Calculated properties

## Ca2CdSeO6 (#148)
CHGNet 0.3.0+D3(BJ) (machine-learned potential) results
lowest optical phonon at the zone centre (negative if imaginary): 88.42 cm⁻¹

## MoGe2 (P6222)
PBEsol+DMFT results
largest lasting moment of a d shell in the paramagnet: 0.066 μB
largest instantaneous moment of a d shell: 1.726 μB
mass enhancement of the quasiparticles: 1.074

## CaLa2Sc (#123)
r²SCAN results
mean spins with what they induce (Ca): 0.25 μB
mean spins with what they induce (La): 0.16 μB

## AgAu2F12 (P-1)
r²SCAN+rVV10 results
vibrational free energy (50 K): 54 meV/atom
vibrational free energy (100 K): 50 meV/atom
vibrational free energy (200 K): 35 meV/atom
vibrational free energy (298 K): 11 meV/atom
vibrational free energy (600 K): -99 meV/atom
vibrational free energy (1000 K): -302 meV/atom

## RbPbCuBr4 (#11)
r²SCAN+rVV10 results
energy above hull: 25 meV/atom
cohesive energy: 3.12 eV/atom
density: 5.30 g/cm³
formation energy with spin-orbit coupling: -1.075 eV/atom

## Ta6NbRh (#38)
r²SCAN results
mean Bader charge (Ta): 0.16 e
mean Bader charge (Nb): 0.37 e
mean Bader charge (Rh): -1.36 e

## CdSnAsP (#24), Na_i
a hydrogen-like model (on r²SCAN+rVV10's band mass) results
remark: a hydrogen-like estimate
defect's donor level, below the conduction-band bottom: 0.00 eV
defect's deepest level, from the nearer band edge: 0.00 eV

## Na3Np4O12 (R-3)
r²SCAN+U results
mean Bader charge (Na): 0.89 e
mean Bader charge (Np): 2.76 e
mean Bader charge (O): -1.14 e

## TaNSe (#166)
r²SCAN+rVV10 results
mean phonon frequency (Ta): 159 cm-1
mean phonon frequency (N): 557 cm-1
mean phonon frequency (Se): 172 cm-1

## Sr2GaAlSe5 (#36)
r²SCAN+rVV10 results
distance to the next valence band: 0.00 eV

## W2TiMoTe8 (#25)
r²SCAN+rVV10 results
lattice constant a: 3.574 Å
lattice constant b: 14.03 Å
lattice constant c: 6.232 Å

## BaNi2Ge (#166)
r²SCAN results
absorption of a small sphere in water (400 to 700 nm): 25 μm²/μm³
absorption of a small sphere in water (700 to 1350 nm): 7.5 μm²/μm³

## TlCu2TaS4 (#40)
r²SCAN results
energy above hull: 0.0 meV/atom
cohesive energy: 4.47 eV/atom
density: 5.65 g/cm³
formation energy with spin-orbit coupling: -0.739 eV/atom

## MgLa7 (#225), V_La^0 (next to 10 La and 2 Mg), 32-atom cell, Mg-rich
PBEsol results
defect formation energy: 1.63 eV

## EuPd2Al3 (#191), (10-10) facet
r²SCAN results
work function: 3.98 eV

## LiSiBO4 (I-4), at 600 K
r²SCAN results
frequency below which heat is carried (50%): 137 cm-1
frequency below which heat is carried (90%): 319 cm-1

## RbMnTc2O8 (P-3)
r²SCAN results
quadrupole coupling size (Mn): 2.56 MHz
highest NQR line (Mn): 0.768 MHz
field gradient Vzz (Tc): 3.60 ×10²¹ V/m²
field gradient's asymmetry (Tc): 0.00
quadrupole coupling size (Tc): 11.2 MHz
highest NQR line (Tc): 1.87 MHz

## NaAsS2 (#15), (0 0 1) facet, 13.7 Å film
HSE06 results
surface ionization energy: 5.51 eV

## HfTi3Ge2 (#164)
MS-B86bl results
volume: 16.6 Å³/atom

## LiCoPdF6 (#102)
r²SCAN+U results
volume: 11.4 Å³/atom

## Zr2Se3 (#12)
r²SCAN results
mean Bader charge (Zr): 1.81 e
mean Bader charge (Se): -1.21 e

## Rh2Ir3S8 (#12)
r²SCAN results
field gradient Vzz (Rh): 5.89 ×10²¹ V/m²
field gradient's asymmetry (Rh): 0.27

## Zr5Sb3 (#62)
r²SCAN results
states at the Fermi level per eV per atom of its element (Zr 4d): 0.79
states at the Fermi level per eV per atom of its element (Sb 5s): 0.009
states at the Fermi level per eV per atom of its element (Sb 5p): 0.12

## Ca8La8Co7MnNb8O48 (#1)
r²SCAN+U results
density: 5.68 g/cm³
energy above competing phases: 1 meV/atom

## RuW17Se36 (#38)
HSE06+D3 results
energy of formation: -0.60 eV/atom

## aluminium oxide (#148)
r²SCAN results
volume: 8.8 Å³/atom
measured: Al2O3 (R-3c): volume = 8.50 Å³/atom (diffraction)

## KLiTiO3 (#63)
r²SCAN results
computed band gap: 3.92 eV

## Ti6NiGe2 (#189)
r²SCAN results
quadrupole coupling size (Ge): 41.4 MHz
highest NQR line (Ge): 6.91 MHz

## HfW2/AlGaN2(0001) stack
r²SCAN results
interface energy: -0.45 J/m²

## CaZn2GaSi (#119)
r²SCAN results
shear modulus: 35.4 GPa
Young's modulus: 90.7 GPa
Poisson ratio: 0.28
density: 4.90 g/cm³
hydrostatic bulk modulus: 68.6 GPa
universal anisotropy index: 0.19

## hexagonal Tc(10-10) on top of orthorhombic CoAsS(010)
r²SCAN+rVV10 results
shortest distance across: 2.34 Å
interface dipole: -0.42 eV

## Gd2Mn2Ni5Cu3 (#63)
phonons alone in PBEsol, with the spins held in order, at 300 K results
phonon-limited mean free path of electrons at 300 K: 10.0 nm
phonon-limited resistivity at 300 K: 27.12 μΩ cm